Simulation summary

BaAgBi in P6_3/mmc / r²SCAN+D3(BJ) / volume 32.6 Å³/atom; vs observed: volume 32.17 Å³/atom (293 K, diffraction)
Pb3TeO4I2 in Amm2 / SevenNet-0 (machine-learned potential) / volume 23.6 Å³/atom
TaVPd14 in P4/mmm / r2SCAN / volume 14.9 Å³/atom
Li2BeTiO4 in I-4 / r2SCAN / volume 9.7 Å³/atom
cubic CaSiO3 perovskite in Pm-3m, external pressure of 3 GPa / PBEsol / volume 9.0 Å³/atom; vs observed: CaSiO3 (P-1) at ambient pressure: volume 13.26 Å³/atom (diffraction)
Heusler TiCu2Al, +2.4% (111) biaxial strain / PBEsol / volume 13.8 Å³/atom; vs observed: unstrained TiCu2Al (Fm-3m): volume 13.66 Å³/atom (diffraction)
ordered In0.5Al0.5As0.25P0.75 in P3m1 / r2SCAN / volume 23.6 Å³/atom
ZnSc2CrO6 in Ibca / r²SCAN+U / volume 11.0 Å³/atom